DFT results

tetragonal Bi3Ca5O in I4/mcm, no. 140 | r2SCAN+rVV10 | width of hyperbolic range: 0.49 eV | mean interband ε2 from 800 to 2500 nm: 2.3
monoclinic Rh3La6Te in P21/m, no. 11 | r2SCAN meta-GGA | states at the Fermi level per eV per atom of its element (La 5d): 0.77 | states at the Fermi level per eV per atom of its element (La 4f): 0.076 | states at the Fermi level per eV per atom of its element (Rh 4d): 0.11 | states at the Fermi level per eV per atom of its element (Te 5s): 0.013 | states at the Fermi level per eV per atom of its element (Te 5p): 0.071
orthorhombic barium tetratitanate in Pmmn, no. 59 | r2SCAN meta-GGA | specific heat at 300 K: 0.568 J/(g K)
orthorhombic trivanadium pentoxide in Cmcm, no. 63 | r2SCAN+U fit to orders | magnon bandwidth by the fit to orders: 323 meV | Curie-Weiss temperature by the fit to orders: 337 K | mean-field Curie temperature by the fit to orders: 385 K | spin-wave stiffness by the fit to orders: 92 meV Å²; vs experiment: V3O5 (C2/c): Curie-Weiss temperature -97 K (fit above the metal-insulator transition)
KAuCl4 in P21/c | r2SCAN + spin-orbit coupling (remark: The undoped crystal's own electrons and holes change the coefficient by 10 μV/K or more up to 10¹⁸ per cm³ at 900 K, and the second set's often at heavier doping and lower temperature too. Those values hang on the gap, and on giving electrons and holes the same relaxation time. r2SCAN usually makes a gap too narrow. HSE06 gives these bands a gap of 2.59 eV; The holes are so heavy that they may hop rather than move in bands, which the calculation assumes) | undoped Seebeck coefficient with scattering by density of states (900 K): -844 μV/K
rhombohedral uranium oxytetrafluoride in R3m, no. 160 | HSE06 hybrid DFT | computed band gap: 4.78 eV
tetragonal PbTl4Te3 in I4/mcm, no. 140 | r2SCANh | lattice constant a: 8.946 Å | lattice constant c: 13.348 Å; vs experiment: a = 8.841, c = 13.056 Å (tetragonal, X-ray diffraction)
AgCuIn2Se4 in I-4, at 300 K | r2SCAN+rVV10 | median free path (heat carriers): 51 nm | median speed (heat carriers): 1.7 km/s | median lifetime (heat carriers): 32 ps
hexagonal IrCeGeH in P-6m2, no. 187 | r2SCAN meta-GGA | interband ε2 (0.5 eV): 33 | interband ε2 (0.75 eV): 24 | interband ε2 (1 eV): 31 | interband ε2 (1.25 eV): 31 | interband ε2 (1.5 eV): 35 | interband ε2 (2 eV): 16
tetragonal Ga3NbHf4 in I4/mcm, no. 140 | r2SCAN meta-GGA | magnetisation: 0.11 T | spin polarisation at Fermi level: -28 %
orthorhombic Ca2RbCl5 in Immm, no. 71, under +3.6% shear between [010] and [100] | PET-OMAD-S (machine-learned potential) | lowest optical phonon at the zone centre (negative if imaginary): 38.19 cm⁻¹
tetragonal GaInAg2Te4 in I-4, no. 82 | r2SCAN+rVV10 | elastic constant (C11): 60.2 GPa | elastic constant (C12): 40.0 GPa | elastic constant (C13): 40.9 GPa | elastic constant (C33): 57.8 GPa | elastic constant (C44): 21.1 GPa | elastic constant (C66): 21.5 GPa